First-principles data

At the DFT-r2SCAN level, SrRh4Sb2 [P42/mnm] shows a states at the Fermi level per eV per atom of its element (Sr 4d) of 0.24, a states at the Fermi level per eV per atom of its element (Rh 4d) of 0.88, a states at the Fermi level per eV per atom of its element (Sb 5s) of 0.048 and a states at the Fermi level per eV per atom of its element (Sb 5p) of 0.24.
According to r²SCAN+rVV10, the orthorhombic zinc silicon nitride(100) surface has a surface energy of 2.38 J/m2.
At the r²SCAN+DMFT at 600 K with a fixed double counting level, hexagonal Mn3Sn [P63/mmc] (double counting: fixed, kelvin: 600) shows a magnetic ions' share of the states at the poorer edge of the gap by DMFT, taken as 0 if there is no gap or a wide band sets it of 0.00 %.
At the MACE-MPA-0 (machine-learned potential) level, Sn2AuPdCu2 [I4mm, No. 107] (m/n superlattice, m = 1, n = 1) shows an elastic Debye temperature of 195.9 K.
At the r²SCAN+DMFT at 600 K with a fixed double counting, paramagnetic level, Y3VAl12C12 [P-3m1] (double counting: fixed, bands: r2scan, kelvin: 600) shows a paramagnet's gap by DMFT of 0.0 eV, a paramagnet's largest lasting local moment along one axis by DMFT of 0.82 μB and a largest instantaneous local moment along one axis by DMFT of 2.03 μB.
At the PBEsol+U level, wolframite nickel tungstate (remark: not the ground state) shows a largest spin moment on one atom of 1.807 μB. Experiment gives it an ordered moment of 2.25 μB (for Ni, by neutron diffraction, on a single crystal).
According to r²SCAN+rVV10, cubic CdSe (100) with an AlSb (100) overlayer, coincidence cell 3 has a shortest distance across of 2.51 Å.
According to r²SCAN with spin–orbit coupling, YZnGe [P63/mmc] (remark: The undoped crystal's own electrons and holes change the coefficient by 10 μV/K or more up to 10²¹ per cm³ at 300 K, up to 10²¹ at 600 K and up to 10²¹ at 900 K, and the second set's often at heavier doping and lower temperature too. Those values, of which some even have their sign reversed, hang on the overlap, and on giving electrons and holes the same relaxation time. r2SCAN can close a real gap. HSE06 gives these bands no gap) has a undoped Seebeck coefficient (600 K) of -13 μV/K and a undoped Seebeck coefficient (900 K) of -17 μV/K.